Formula & Space group & Case & Method & Remark & Result & experiment \\
\hline
C12H12ClNO3 & P-1 & - & r²SCAN+rVV10 & - & closest H–N contact distance 1.01 angstrom; closest C–H contact distance 1.08 angstrom; closest C–O contact distance 1.21 angstrom; C–C nearest-neighbor distance 1.35 angstrom; closest C–Cl contact distance 1.73 angstrom & - \\
KNa$_3$WO$_5$ & C2/m, no. 12 & at 300 K & r²SCAN & - & frequency ω at which the normalized cumulative κ$_L$ reaches 50% 49 cm-1; frequency ω at which the normalized cumulative κ$_L$ reaches 90% 247 cm-1 & - \\
BaAu$_2$Al$_3$ & C2/m, no. 12 & - & r²SCAN & - & bare conduction-electron plasma energy E$_p$ 4.22 eV; lowest of the three principal unscreened plasma energies 2.26 eV; lowest plasmon energy 11.31 eV; plasmonic figure of merit −ε′/ε″ at 633 nm 0.44; solar absorptance of an opaque sample 35 %; luminous transmittance T$_{lum}$ for a 10 nm thin film 26 % & - \\
AuInTe$_2$ & I$\bar{4}$2m, no. 121 & - & r²SCAN+rVV10 & - & closest Au–Te contact distance 2.58 angstrom; closest In–Te contact distance 2.85 angstrom & - \\
FeRh$_4$ZnAl$_2$ & P4/mmm, no. 123 & - & r²SCAN with spin–orbit coupling & - & κ (magnetic hardness) 0.77; upper bound on (BH)_max 49 kJ/m³; μ₀M_spin 0.49 T & - \\
Pd7CuSb2 & I4/mmm & - & r²SCAN & - & electric field gradient V$_{zz}$ at Cu 0.46 ×10²¹ V/m²; Cu quadrupolar asymmetry parameter η$_Q$ 0.00; abs(C$_Q$) for Cu 2.43 MHz; highest nuclear quadrupole resonance frequency of copper 1.22 MHz; electric field gradient V$_{zz}$ at Sb -8.54 ×10²¹ V/m²; Sb quadrupolar asymmetry parameter η$_Q$ 0.00 & - \\
HfSnS$_4$ & C2/m, no. 12 & -1.5% biaxial strain in the (100) plane & r²SCAN+D3(BJ) & - & atomic volume 22 Å³/atom & - \\
A-type Dy$_2$O$_3$ & - & at 300 K & r²SCAN & - & κ$_L$,a 6.0 W/(m K); lattice thermal conductivity along the b axis 6.0 W/(m K); lattice thermal conductivity along the c axis 5.6 W/(m K) & - \\
Na2TlTbCl6 & R3 & - & r²SCAN+rVV10 shifted to the HSE06 gap & - & ordinary refractive index at 589 nm 1.79; RI at 589 nm (along c) 1.78 & - \\
In6WO12 & R-3 & interstitial H & r²SCAN with HSE06 band edges & further charges may be stable & zero-phonon line for hole capture in charge state 0 3.53 eV; Franck–Condon relaxation energy on hole trapping by the 0 charge state 0.95 eV; average vibrational quantum for hole capture by a center of charge 0 70 meV; lower bound on the HR factor for hole capture at charge 0 13.6; classical nonradiative hole-trapping barrier (defect charge 0 before capture) 1.77 eV; free-to-bound emission peak (radiative hole capture, initial q = 0) 2.59 eV & - \\
AlV$_3$O$_9$ & C2/c, no. 15 & Va$_\text{V}$, site 8f at 0.12 0.1 0.18 & r²SCAN with HSE06 band edges & further charges may be stable & zero-phonon line for electron capture in charge state 0 2.22 eV; Franck-Condon shift d$_{FC}$ for capture of an electron by a center of charge 0 0.68 eV; average phonon energy ⟨ħω⟩ for electron trapping at a defect of charge 0 90 meV; configuration-coordinate crossing-point barrier for electron capture by the 0 charge state 0.87 eV; PL peak position for radiative electron capture by the 0 charge state 1.54 eV; photoluminescence linewidth at 300 K for recombination of a conduction-band electron with the defect in charge state 0 0.60 eV & - \\
In$_2$Mo$_3$O$_{12}$ & Pbcn, no. 60 & - & r²SCAN & - & energy offset between the first and second valence bands 0.00 eV & - \\
NbCuZn$_2$ & Cmmm, no. 65 & - & MACE-MPA-0 (machine-learned potential) & - & atomic volume 15 Å³/atom & - \\
La$_2$NiP & Cmcm, no. 63 & - & r²SCAN & - & net magnetic moment μ 0.0 μ_B/atom & - \\
KCuS & Cmcm & - & SevenNet-l3i5 (machine-learned potential) & - & lowest Γ-point phonon frequency excluding acoustic modes (imaginary reported as negative) 59.36 cm-1 & - \\
F-43m SiC(110) on Fm-3m SnTe(100) & - & - & r²SCAN+rVV10 with HSE06 band edges & - & valence-band offset (SiC minus SnTe) -1.55 eV; conduction-band offset (SiC minus SnTe) 0.422 eV & - \\
YWN$_3$ & P2$_1$/m, no. 11 & positive charge carriers (holes) & HSE06 with spin–orbit coupling & - & thermopower S with 1e+18 carriers/cm³ at 600 K 715 μV/K; thermopower S with 1e+19 carriers/cm³ at 600 K 517 μV/K; thermopower S with 1e+20 carriers/cm³ at 600 K 322 μV/K; thermopower S with 1e+21 carriers/cm³ at 600 K 141 μV/K & - \\
Y$_4$CPS$_2$ & P2/m, no. 10 & - & r²SCAN & - & absorption cross section per unit volume of a small sphere in water from 400 to 700 nm 12 μm²/μm³; absorption cross section per unit volume of a small sphere in water from 700 to 1350 nm 16 μm²/μm³ & - \\
Na2SnS2F2 & C2/m & - & r²SCAN & - & distance to the convex hull 23 meV atom⁻¹; E$_{coh}$ 3.74 eV atom⁻¹; mass per unit volume 3.45 g cm⁻³; energy of formation including the spin-orbit interaction -1.871 eV atom⁻¹ & - \\
Zr$_4$CoCu$_3$ & Pmm2, no. 25 & - & r²SCAN & - & maximum spin moment within an atomic sphere 1.06 μB & - \\
KCu4(PO4)3 & P-1 & - & r²SCAN & - & formation energy from the elements -1.8 eV atom⁻¹ & - \\
SrCuCrSe$_3$ & P2$_1$/m, no. 11 & - & r²SCAN & - & Cu 3d orbital occupancy per atom 9.8; Cu 3d-band center vs. VBM (occupied states) -2.40 eV; Cr 3d orbital occupancy per atom 4.7; Cr 3d-band center vs. VBM (occupied states) -2.93 eV; Se 4p orbital occupancy per atom 4.9; Se 4p-band center vs. VBM (occupied states) -3.53 eV & - \\
t-Se & - & - & r²SCAN+D3(BJ)+SOC & - & atomic volume 27 Å³/atom & volume = 27.10 Å³/atom (diffraction) \\
K$_2$CdSn & Cmcm, no. 63 & Sn-119 Mossbauer data & r²SCAN & - & Sn IS vs. CaSnO$_3$ or SnO$_2$ 2.07 mm/s; nuclear quadrupole splitting of Sn 0.45 mm/s; electric field gradient V$_{zz}$ at Sn -4.96 ×10²¹ V/m²; Sn quadrupolar asymmetry parameter η$_Q$ 0.77 & - \\
TiCrF₈ & #88 & - & r²SCAN+U+rVV10 & - & formation energy from the elements -3.1 eV atom⁻¹ & - \\
β-PbF$_2$(110)/cubic La$_2$O$_3$(110) junction & - & - & r²SCAN+rVV10 with HSE06 band edges & - & valence-band offset (PbF$_2$ minus La$_2$O$_3$) -0.531 eV; conduction-band offset (PbF$_2$ minus La$_2$O$_3$) -0.0126 eV & - \\
Ba$_3$Sb$_2$S$_4$Te$_2$ & R$\bar{3}$m, no. 166 & - & HISS+SOC & - & computed E$_{gap}$ 0.9 eV & - \\
gamma-Ge$_3$N$_4$ & Fd$\bar{3}$m, no. 227 & positive charge carriers (holes) & HSE06 with spin–orbit coupling & - & thermopower S with 1e+18 carriers/cm³ at 300 K 752 μV/K; thermopower S with 1e+19 carriers/cm³ at 300 K 554 μV/K; thermopower S with 1e+20 carriers/cm³ at 300 K 357 μV/K; thermopower S with 1e+21 carriers/cm³ at 300 K 170 μV/K & - \\
CrPSe$_4$ & P$\bar{1}$, no. 2 & - & r²SCAN+rVV10 & - & Weiss temperature 150 K & - \\
AgScP$_2$Se$_6$ & P$\bar{3}$1c, no. 163 & - & HSE & - & high-frequency dielectric constant 6.97; index of refraction (n) 2.64; refractive index anisotropy (Δn) 0.520; below-bandgap Fresnel reflectance 0.203; electronic dipole polarizability 38.6 Å³ per formula unit & - \\
SiO$_2$ & C2, no. 5 & Sb$_\text{Si}$ (site 4 of 4), 25% Sb & GGA-PBEsol & - & cell parameter a 6.960 angstrom; unit-cell edge length b 13.29 angstrom; lattice constant c 5.012 angstrom; ⟨d$_{NN}$⟩ (dopant site, 4-fold coordination) 1.976 angstrom; lattice volume change on a per-atom basis 3.204 % & - \\
Gd$_2$Pd$_2$Pb & P4/mbm, no. 127 & - & r²SCAN & - & maximum spin moment within an atomic sphere 7.07 μB; energy of the lowest competing magnetic order relative to the lowest altermagnetic order -9.0 meV per magnetic atom & - \\